FeCo2Pt3 [Cm] by GGA-PBEsol => mean atomic volume 13.2 Å³ per atom
C7H5I2O2Re [C2/m, #12] by r²SCAN+rVV10 => 5d-projected electron count per Re site in the occupied bands 5.6, Re 5d-band center vs. VBM (occupied states) -2.82 eV, 1s-projected electron count per H site in the occupied bands 0.7, H 1s-band center vs. VBM (occupied states) -6.96 eV, 2p-projected electron count per C site in the occupied bands 2.6, C 2p-band center vs. VBM (occupied states) -5.74 eV
HfRuGa [P-62m, #189], (10-10) surface by r²SCAN => E_surf 1.98 J m⁻²
rhombohedral BS, temperature: 600 K by r²SCAN+rVV10 => median free path ℓ of the phonons that carry heat 100 nm, median velocity of the phonons responsible for heat conduction 5.5 km/s, median lifetime of the phonons responsible for heat conduction 16 ps
NbPd2Zn [P4/mmm, #123] by r²SCAN => bulk elastic modulus 183 GPa
Na2PtH6 [Fm-3m, #225] by HSE => calculated energy band gap 4.61 eV
Fm-3m TiN(100) on R3m GeTe(11-20) by r²SCAN+rVV10 (remark: this method failed a lab check: work of separation) => work of separation W_sep 0.887 J m⁻²
BaCu6Al12 [R-3m, #166] by r²SCAN => mean net atomic charge of Ba from Bader analysis 1.33 e, mean net atomic charge of Cu from Bader analysis -2.75 e, mean net atomic charge of Al from Bader analysis 1.26 e
ZB InP, complex formed by a vacant P site and a Cd substitutional on In (Va_P–Cd_In) by HSE => (2+/0) defect level above the top of the valence band 0.52 eV, (2+/0) defect level below the bottom of the conduction band 0.83 eV
NiSi [Pmmn], +1.5% shear strain between [010] and [100] by LDA => density of states within about 0.2 eV of the Fermi energy 0.270 states/eV per atom, mean Fermi velocity ⟨v_F⟩ 5.938 10⁵ m/s, E(ε) − E(0) 1.042 meV per atom, τ 2.006 GPa
MgAl2ZrO6 [P-3m1, #164] by vdW-DF-C09 (remark: doubtful: it includes the strain energy of another functional's geometry) => heat of formation -3.22 eV atom⁻¹
YNbO4(010)/B4C(010) junction by r²SCAN+rVV10 with HSE06 band edges => ΔE_v (YNbO4 relative to B4C) -2.79 eV, ΔE_c (YNbO4 relative to B4C) -1.39 eV
CuAu4Zn5 [P4/mmm, #123] by r²SCAN => volume-normalised absorption cross-section of a small spherical particle in water over 400–700 nm 18 μm²/μm³, volume-normalised absorption cross-section of a small spherical particle in water over 700–1350 nm 1.2 μm²/μm³
PtNiTe4 [P2/m, #10] by r²SCAN+D3(BJ) (remark: without LO-TO splitting) => highest Γ-point phonon frequency 216 cm⁻¹
BaGe4O9 [P321, #150], (11-20) biaxial strain, ε = -0.8% by rigid-ion Morse (force field) => mean atomic volume 13.9 Å³ per atom; vs lab value: unstrained BaGe4O9 (P3): volume 13.17 Å³/atom (diffraction)
La4ScZn5 [P4/mmm, #123] by r²SCAN => rigidity modulus 23.1 GPa, E 60.4 GPa, Poisson ratio 0.31, calculated density 6.24 g/cm3, bulk modulus B 52.5 GPa, universal anisotropy 1.5
ScRhTe [F-43m, #216], (111) surface, terminated by Sc over Rh, from the bulk band edges by HSE => surface electron affinity 2.47 eV
MgPt5 [Cmmm, #65], +0.75% uniaxial deformation along [100] by PET-OMAD-S (machine-learned potential) => mean atomic volume 15.0 Å³ per atom
Li4CdN2 [C2/m, #12], (0001) biaxial strain, ε = +1.2% by GGA-PBEsol => orientationally averaged effective hole mass (harmonic average) 1.163 m_0, median optical transition energy 3.638 eV, E(ε) − E(0) 1.014 meV per atom, mean in-plane stress σ_∥ (positive = tensile) 1.586 GPa
Ti5Te4 [I4/m, #87] by r²SCAN+rVV10 => largest site-resolved magnetic moment 1.07 μB, magnetic polarization J 0.00 T, absolute spin polarisation at the Fermi level 0.00 %, FM stabilisation energy against the most favourable competing order -27 meV per magnetic atom
F-43m GaSb(110) on P42/mnm ZnF2(110) by r²SCAN+rVV10 with HSE06 band edges => ΔE_v (GaSb relative to ZnF2) 4.97 eV, ΔE_c (GaSb relative to ZnF2) -0.574 eV
cinnabar CdTe [P3221] by r²SCAN's bands fitted to HSE06's (with spin-orbit coupling) => signed HSE06+SOC energy gap of the underlying bands (negative = overlap) 0.97 eV
CaTe3O8 [C2/c, #15], Cl substitutional on O (Cl_O), 8f (0.1, 0.24, 0.12) by r²SCAN with HSE06 band edges => (+/-) defect level above the top of the valence band 2.46 eV, (+/-) defect level below the bottom of the conduction band 1.23 eV
Ag3AsSe4 [Pmn2_1, #31] by r²SCAN+rVV10 shifted to the HSE06 gap => refractive index n (λ → ∞) 3.10, ion-clamped dielectric constant 9.62, real part of the complex refractive index at 589 nm 3.66, long-wavelength refractive-index anisotropy 0.079, double refraction for 589 nm light 0.807, direct optical absorption onset E_onset at 1 μm⁻¹ 1.05 eV